Computed values

Within DFT (r2SCAN), Mg$_{2}$NiSc [Pmmm] is found to have a bulk modulus K of 57 GPa. H$_{5}$K$_{2}$Sc [P4/mmm] (on the lattice of K2AlH5) was studied in PET-OMat-S (machine-learned potential), where its bulk modulus K equals 29 GPa. Mg3Rh3Bi [R-3m] was studied in DFT (r2SCAN), where its bulk modulus K equals 112 GPa. CuAlAs4 [P41] was studied in DFT (r2SCAN), where its bulk modulus K equals 70 GPa. Ag$_{2}$Au$_{2}$Zn$_{7}$ [C2/m] was studied in DFT (r2SCAN), where its bulk modulus K equals 114 GPa. Within r2SCAN+rVV10, β-selenious anhydride is found to have a bulk modulus K of 31 GPa. PdAg3 [Pm-3m] was studied in DFT (r2SCAN), where its bulk modulus K equals 121 GPa. Hf$_{2}$Se$_{3}$ [P2$_{1}$/m] was studied in DFT (r2SCAN), where its bulk modulus K equals 61 GPa. Within DFT (r2SCAN), AgAuSc$_{2}$ [Fm$\bar{3}$m] is found to have a bulk modulus K of 104 GPa. OSc$_{3}$Zr [P4/mmm] was studied in DFT (r2SCAN), where its bulk modulus K equals 85 GPa. Within r2SCAN+U, Mo$_{2}$O$_{8}$P [P2$_{1}$2$_{1}$2$_{1}$] is found to have a bulk modulus K of 65 GPa. Within rVV10, kalininite (zinc thiochromite) is found to have a bulk modulus K of 88 GPa. Experiment gives it a bulk modulus of 96 GPa (300 K, synchrotron powder XRD in a diamond anvil cell with helium). Within r2SCAN+rVV10, Ba$_{3}$In$_{2}$Se$_{6}$ [C2/c] is found to have a bulk modulus K of 32 GPa. AlCo$_{2}$Si [P4/mmm] was studied in SevenNet-0 (machine-learned potential), where its bulk modulus K equals 162 GPa. AgPt$_{4}$ [I4/m] was studied in DFT (PBEsol), where its bulk modulus K equals 247 GPa. Within DFT (r2SCAN), AlPt$_{2}$Sr [R$\bar{3}$m] is found to have a bulk modulus K of 120 GPa. Within DFT (r2SCAN), AsO$_{7}$Y$_{3}$ [Cmcm] is found to have a bulk modulus K of 179 GPa. BFe$_{2}$Ir [I$\bar{4}$] was studied in DFT (r2SCAN), where its bulk modulus K equals 235 GPa. Within r2SCAN+rVV10, Nb$_{6}$Te$_{8}$Tl [P$\bar{3}$] is found to have a bulk modulus K of 73 GPa. Au$_{2}$NiSn [P4/nmm] was studied in BEEF-vdW, where its bulk modulus K equals 99 GPa. Within DFT-LDA, Cd$_{2}$MgTe$_{4}$Zn [Cm] is found to have a bulk modulus K of 50 GPa. Within r2SCAN+U+rVV10, TaO(PO4) [P212121] (no spin) is found to have a bulk modulus K of 64 GPa. Ag$_{2}$PrSi$_{2}$ [I4/mmm] was studied in DFT (r2SCAN), where its bulk modulus K equals 101 GPa. Sr2MgIr4Sn3 [P-4m2] was studied in DFT (r2SCAN), where its bulk modulus K equals 110 GPa. Within DFT (r2SCAN), Cu2ZrTe2Se [C2/m] is found to have a bulk modulus K of 46 GPa. Within DFT (r2SCAN), CO$_{8}$Si$_{3}$ [C2] is found to have a bulk modulus K of 64 GPa. ZrV2O6 [Cm] was studied in r2SCAN+U, where its bulk modulus K equals 165 GPa. Cu$_{2}$Ga$_{2}$SSe$_{3}$ [C2] was studied in PET-OMAD-S (machine-learned potential), where its bulk modulus K equals 71 GPa. BiNiRhSbSr [P4/nmm] (1 + 1 superlattice) was studied in SevenNet-l3i5 (machine-learned potential), where its bulk modulus K equals 72 GPa. Within DFT (r2SCAN), Cr4Mn5Al [P4/mmm] is found to have a bulk modulus K of 84 GPa. Within DFT (r2SCAN), chromium diantimonide (CrSb$_{2}$) [Pnnm] is found to have a bulk modulus K of 67 GPa. Experiment gives CrSb2 (I4/mcm) a bulk modulus of 77 GPa (synchrotron powder XRD in a diamond anvil cell). ThNi2P2 [Pnma] was studied in DFT (r2SCAN), where its bulk modulus K equals 152 GPa.